Calculated properties

Q: What does r2SCAN+rVV10+SOC give for monoclinic SrYScTe<sub>4</sub> (space group P2/m)?
A: The calculated smallest direct gap is 0.659 eV.

Q: What does hybrid DFT (HSE06) give for orthorhombic In<sub>5</sub>GaP<sub>4</sub>Sb<sub>2</sub> (space group C222) (+0.5% uniaxial strain along [010])?
A: The calculated smallest direct gap is 0.652 eV, the energy relative to the unstrained cell is 0.127 meV/atom and the uniaxial stress, positive in tension is 0.294 GPa.

Q: What does hybrid DFT (HSE06) give for tetragonal In<sub>3</sub>GaP<sub>4</sub> (space group P-4m2) (on the lattice of In3GaAs4)?
A: The calculated smallest direct gap is 0.888 eV.
Experiment gives In0.75Ga0.25P (P63mc) a band gap of 1.6 eV (nanostructure, 10 K, photoluminescence assigned to band-to-band emission).

Task: estimate the ωB97X result for tetragonal B<sub>2</sub>NAs (space group P-4m2) (at 5 GPa).
Answer: calculated smallest direct gap 5.570 eV

Task: estimate the B1WC result for LiLaS2 (space group I41/amd) (on the lattice of LiYS2).
Answer: calculated smallest direct gap 2.592 eV

Task: estimate the HSE06+D3 result for CClN (space group Pmmn) (at 3 GPa).
Answer: calculated smallest direct gap 7.277 eV

Q: What does HSE06+D3(BJ) give for triclinic C<sub>7</sub>H<sub>8</sub>O<sub>2</sub>Te (space group P-1) (at 4 GPa)?
A: The calculated smallest direct gap is 2.337 eV and the hole mass (harmonic mean over directions) is 1.315 m_e.

Task: estimate the GW (G0W0@HSE06) result for scheelite-type BaMoO<sub>4</sub> (space group I4<sub>1</sub>/a).
Answer: calculated smallest direct gap 6.955 eV
Measurements on BaMoO4 (I41/a) find an optical gap of 4.5 eV (scheelite, powder, ball-milled 5 h at 500 rpm, crystallite size 24 nm, UV-Vis absorption).

Task: estimate the mBJ result for trigonal MgCO<sub>3</sub> (space group P321) (-1% uniaxial strain along [0001]).
Answer: calculated smallest direct gap 7.506 eV

Task: estimate the HSEsol result for monoclinic RhBr<sub>3</sub> (space group C2/m) (at 2 GPa).
Answer: calculated smallest direct gap 2.515 eV

Task: estimate the DD-RSH-CAM result for orthorhombic Al<sub>2</sub>Te<sub>5</sub> (space group Cmc2<sub>1</sub>).
Answer: calculated smallest direct gap 1.677 eV

Q: What does MS-B86bl give for a (100)-oriented orthorhombic Cd<sub>5</sub>S<sub>3</sub>Te<sub>2</sub> surface (space group Imm2) (8.6 Å film)?
A: The calculated smallest direct gap is 1.873 eV.

Task: estimate the r2SCANh result for rhombohedral YAlB<sub>2</sub>O<sub>6</sub> (space group R-3).
Answer: calculated smallest direct gap 7.233 eV

Q: What does DD-r2SCANH give for beta-KrF<sub>2</sub> (space group P4<sub>2</sub>/mnm) (at 2 GPa)?
A: The calculated smallest direct gap is 7.877 eV.

Task: estimate the hybrid DFT (HSE06) result for trigonal Ga<sub>2</sub>AlP<sub>2</sub>Sb (space group P3m1) (at 1.5 GPa).
Answer: calculated smallest direct gap 0.606 eV

Task: estimate the HLE17 result for orthorhombic PbHg<sub>3</sub>SeTe<sub>3</sub> (space group Pmm2) (on the lattice of PbCd3SeTe3).
Answer: calculated smallest direct gap 1.123 eV

Q: What does DFT (r2SCAN) give for monoclinic MgLi<sub>2</sub>SnSSe<sub>3</sub> (space group Cm)?
A: The calculated smallest direct gap is 2.040 eV.

Q: What does r2SCAN+D3(BJ) give for trigonal LuCuHgAs<sub>2</sub> (space group P3m1) (remark: doubtful: the gap is so narrow that the bands may be crossed or inverted)?
A: The calculated smallest direct gap is 0.052 eV.

Task: estimate the optPBE-vdW result for ordered Rb$_{0.5}$K$_{1.5}$O (space group P$\bar{4}$m2).
Answer: calculated smallest direct gap 1.595 eV

Task: estimate the hybrid DFT (HSE06) result for a (010)-oriented orthorhombic YGe<sub>2</sub>NbO<sub>6</sub> surface (space group Amm2) (9.3 Å film).
Answer: calculated smallest direct gap 3.993 eV

Task: estimate the hybrid DFT (HSE06) result for monoclinic Rb<sub>2</sub>LaBiSe<sub>4</sub> (space group P2/m) (at 1 GPa).
Answer: calculated smallest direct gap 2.576 eV and hole mass (harmonic mean over directions) 0.605 m_e

Task: estimate the hybrid DFT (HSE06) result for orthorhombic IrAlS (space group Pmn2<sub>1</sub>).
Answer: calculated smallest direct gap 1.605 eV

Q: What does DFT (r2SCAN) give for MgZnO2 (space group Pmmn) (+1.5% biaxial strain in the (100) plane, other dimensions held)?
A: The calculated smallest direct gap is 3.378 eV.
As measured, MgZnO2 (alloy, P63mc) has a band gap of 4.5 eV (film).

Q: What does hybrid DFT (HSE06) give for orthorhombic Ba<sub>2</sub>HfS<sub>4</sub> (space group Pbam)?
A: The calculated smallest direct gap is 2.402 eV.

Task: estimate the vdW-DF3-opt2 result for trigonal WSSe (space group P3m1) (+1.5% biaxial strain in the (0001) plane).
Answer: calculated smallest direct gap 0.678 eV
As measured, WSSe (alloy, P63/mmc) has an optical gap of 1.77 eV (1 layer, micro-photoluminescence peak).

Task: estimate the DFT (r2SCAN) result for orthorhombic MgZr<sub>2</sub>O<sub>5</sub> (space group Cmcm).
Answer: calculated smallest direct gap 5.025 eV

Task: estimate the GW (G0W0@PBEsol) result for a (100)-oriented tetragonal BaCaTe<sub>4</sub> surface (space group P4/nbm) (6.9 Å film).
Answer: calculated smallest direct gap 2.891 eV

Q: What does hybrid DFT (HSE06) give for monoclinic Cd<sub>3</sub>Ga<sub>3</sub>Sb<sub>3</sub>SeS<sub>2</sub> (space group Cm)?
A: The calculated smallest direct gap is 0.874 eV.

Task: estimate the PBEsol+D3(BJ) result for CaO2 (space group Immm).
Answer: calculated smallest direct gap 2.392 eV

Task: estimate the DD-r2SCANH result for rhombohedral CaAl<sub>2</sub>TiO<sub>6</sub> (space group R-3).
Answer: calculated smallest direct gap 6.741 eV

Task: estimate the hybrid DFT (HSE06) result for rhombohedral Cu<sub>3</sub>TaS<sub>3</sub>Te (space group R3m) (+2% uniaxial strain along [1-100]).
Answer: calculated smallest direct gap 3.128 eV, hole mass (harmonic mean over directions) 0.622 m_e, energy relative to the unstrained cell 1.135 meV/atom and uniaxial stress, positive in tension 1.035 GPa

Task: estimate the DSH result for monoclinic Cu<sub>2</sub>Al<sub>2</sub>S<sub>3</sub>Te (space group C2) (+2.25% biaxial strain in the (100) plane).
Answer: calculated smallest direct gap 2.854 eV